Computed values

Compound	Space group	System	Functional	Remark	Result	experiment
Fe4Co2SiGe	P-4m2	-	PBEsol+DMFT	-	largest paramagnetic-state d-shell local moment at long times 2.448 μB; maximum equal-time d-shell moment 2.675 μB	-
Te-Sb-Ge glass (9 at.% Sb and 8 at.% Ge, balance Te)	-	-	r²SCAN+rVV10	a learned potential made the glass; its conductivities tend to be high	Cahill-Pohl minimum thermal conductivity at room temperature 0.23 W/mK; Cahill–Pohl κ_min in the high-temperature limit 0.24 W/mK; vL 2.20 km s⁻¹; transverse sound velocity 1.20 km s⁻¹	-
Ga3AlN4	P3m1	+2.4% biaxial strain in the (0001) plane	PET-MAD-S 1.6 (machine-learned potential)	-	total energy per atom referenced to zero strain 16.69 meV per atom; avg. in-plane stress (+ = tension) 9.647 GPa	-
NbVRu4Zn2	P4/mmm	uniaxial strain ε = -1% along [110]	optPBE-vdW	-	V/N 14.3 Å³ per atom	-
La4Bi3Te	P2/c	biaxial ε∥ = +1%, (100) plane	DFT (r2SCAN)	-	cell length a 8.041 Å; unit cell dimension b 9.460 Å; c lattice constant 8.191 Å; volumetric mass density 7.426 g/cc; ⟨dNN⟩ 3.305 Å; shortest Bi–X distance (X in the first shell) 3.293 Å	-
CrSnAsO6	P42nm	-	r²SCAN+U	-	electron band mass 0.38 m_0	-
CrNiAl12	Amm2	-	DFT (r2SCAN)	-	shear modulus G 54.3 GPa; elastic modulus 139 GPa; negative ratio of transverse to axial strain 0.28; volumetric mass density 3.41 g/cc; bulk modulus −V(∂P/∂V) 104 GPa; elastic anisotropy index Aᵁ 0.52	-
Mg3Ru	I4/mmm	-	vdW-DF3-opt2	-	density of electronic states g(E) within roughly 0.4 eV on either side of the Fermi level 0.567 states/eV per atom	-
La2Zn2Ge3	Cmcm	-	DFT (r2SCAN)	-	resistivity × MFP, worst axis 30.2 ×10⁻¹⁶ Ω m²	-
Ce4Ga2O4S5	P1	-	DFT (r2SCAN)	-	Ce 5d orbital occupancy per atom 1.4; occupied Ce 5d band centre relative to EF -4.27 eV; Ce 4f orbital occupancy per atom 1.0; occupied Ce 4f band centre relative to EF -1.30 eV; Ga 4s orbital occupancy per atom 1.2; occupied Ga 4s band centre relative to EF -5.76 eV	-
MgCo5Zn7	Imm2	-	DFT (r2SCAN)	-	avg. Bader charge (Mg) 1.63 e; avg. Bader charge (Co) -0.29 e; avg. Bader charge (Zn) -0.02 e	-
BaP2O4H4	Ccce	uniaxial strain ε = +0.5% along [001]	rev-vdW-DF2	-	V/N 13.3 Å³ per atom	unstrained BaP2O4H4 (Ccce): volume = 13.64 Å³/atom (296 K, diffraction)
AgMgAlF6(10-10)	P-31c	terminated by Mg (out of MgAl) over 2 F, 2 F, Al (out of MgAl) and 2 F	DFT (r2SCAN)	-	γ_surf 0.75 J/m²	-
Rh2Ga	I4/mmm	-	DFT (r2SCAN)	-	V/N 13.7 Å³ per atom	-
Pr5Tl3	I4/mcm	-	DFT (r2SCAN)	-	Fermi-level DOS projected onto Pr 5d orbitals (per eV per Pr atom) 0.80; Fermi-level DOS projected onto Tl 6s orbitals (per eV per Tl atom) 0.017; Fermi-level DOS projected onto Tl 6p orbitals (per eV per Tl atom) 0.40	-
FeP2O7	P-1	-	r²SCAN+U	-	average volume of iron atoms by Bader partitioning 7.6 Å3; average volume of phosphorus atoms by Bader partitioning 2.8 Å3; average volume of oxygen atoms by Bader partitioning 15.4 Å3	-
Y3Mg3AgZn2	P-62m	-	DFT (r2SCAN)	-	electric field gradient Vzz at Ag 2.21 ×10²¹ V/m²; electric field gradient asymmetry η at the silver nucleus 0.00; electric field gradient Vzz at Zn 1.32 ×10²¹ V/m²; electric field gradient asymmetry η at the zinc nucleus 0.00; Zn quadrupolar coupling magnitude 3.89 MHz; highest ν_NQR(Zn) 1.17 MHz	-
MgSc2SnN4	Pmm2	-	r²SCAN+SOC	-	hole conductivity effective mass (directional harmonic mean) 0.352 m_0	-
CrSnS3	R3c	-	DFT (r2SCAN)	-	highest magnetic moment on any atom 2.72 μB; magnetization 0.28 T; unsigned degree of spin polarisation at EF 11 %; energy of the lowest non-ferromagnetic order relative to the ferromagnetic state 77 meV per magnetic atom	-
CsCu3TiSe4	P21/m	-	r²SCAN+rVV10	-	hole effective mass along the b axis 0.52 m_0; mh* (2° from a) 0.77 m_0; hole mass 2° off the ab-plane normal 10 m_0	-
NaBaPdF6	C2	-	DFT (r2SCAN)	-	conduction-band density-of-states effective mass 14 m_0; effective density of states in the conduction band at room temperature 1.2e+21 cm^-3; gap to the next-higher conduction band in the same spin channel 3.71 eV; energy of the opposite-spin conduction band minimum above the CBM 0.47 eV; effective mass of holes 21 m_0; hole DOS effective mass 12 m_0	-
tellurite (TeO2)	-	neutral O-site vacancy, 8c site (0.14, 0.17, 0.97), under O-rich conditions	r²SCAN+rVV10	-	E_f (unrelaxed) 3.23 eV; ΔM_net 0.0 μB	-
zinc-blende GaAs	-	interstitial Ge (Ge_i) diffusion, neutral charge state	hybrid DFT (HSE06)	-	migration barrier in all three dimensions 0.80 eV	-
K2CeNpN4	P2/m	-	DFT (r2SCAN)	-	average volume of potassium atoms by Bader partitioning 19.9 Å3; average volume of cerium atoms by Bader partitioning 17.5 Å3; average volume of neptunium atoms by Bader partitioning 16.0 Å3; average volume of nitrogen atoms by Bader partitioning 16.3 Å3	-